First-principles data

r2SCAN+U gives Cr2O3F (space group Amm2) a density of 4.74 g/cm³, an energy above competing phases of 9 meV/atom and a states at Fermi level of 0.17 per eV per atom.
DFT (PBEsol) gives zinc-blende CdTe (space group F-43m, No. 216) (+3% biaxial strain in the (001) plane) a lowest optical phonon at the zone centre (negative if imaginary) of 134.2 cm⁻¹, a mean lattice thermal conductivity at 300 K of 6.243 W/(m K), a lattice thermal conductivity across the c axis at 300 K of 6.431 W/(m K), a lattice thermal conductivity along the c axis at 300 K of 5.866 W/(m K) and a mean lattice thermal conductivity at 300 K with a single isotope of each element of 6.371 W/(m K). In the lab, unstrained CdTe (F-43m) shows a thermal conductivity of 6.28 W/(m K) (lattice part), a thermal conductivity of 7.5 W/(m K) (300 K) and a thermal conductivity of 0.06 W/(cm K) (300 K).
DFT (r2SCAN) gives UPd2Pb (space group Fm-3m) a density of 13.10 g/cm³, an energy above competing phases of 51 meV/atom, a cohesive energy of 4.56 eV/atom and a states at Fermi level of 0.94 per eV per atom.
DFT (r2SCAN) predicts that BeNa2GeO4 (space group I-4, No. 82) has a formation energy of -2.20 eV/atom.
SCAN predicts that CoPtTi2 (space group P4/mmm, No. 123) has a density of states within about 0.2 eV of the Fermi level of 1.189 states/eV per atom.
r2SCAN+D4 gives P2NCl7 (space group R-3, No. 148) a density of 2.07 g/cm³.
r2SCAN+D4 gives TaTiTeI7 (space group P2, No. 3) a density of 5.54 g/cm³ and an energy above competing phases of 51 meV/atom.
DFT (r2SCAN) predicts that Cu2SrNaP2 (space group P-3m1, No. 164) has a resistivity at 300 K of a square wire 8 nm wide in r2SCAN of 19.7 μΩ cm.
WC gives AlB2P2As (space group I-4m2, No. 119) an elastic constant C13 of 74.78 GPa, an elastic constant C33 of 248.4 GPa, an elastic constant C44 of 98.98 GPa, a Poisson's ratio (Hill average) of 0.213, a Vickers hardness (empirical estimate) of 13.32 GPa and a longitudinal speed of sound in a polycrystal of 8.407 km/s.
rigid-ion Morse (force field) predicts that BaSrTi2O6 (space group Fm-3m) (-1% biaxial strain in the (111) plane) has an energy relative to the unstrained cell of 3.022 meV/atom and a mean in-plane stress, positive in tension of -3.955 GPa.
r2SCAN+rVV10 predicts that Sn2GeN4(100) (space group Fd-3m, No. 227) has a surface energy of 2.19 J/m2.
DFT (r2SCAN) gives NiMnAs2 (space group P-3m1, No. 164) a bulk modulus of 86 GPa.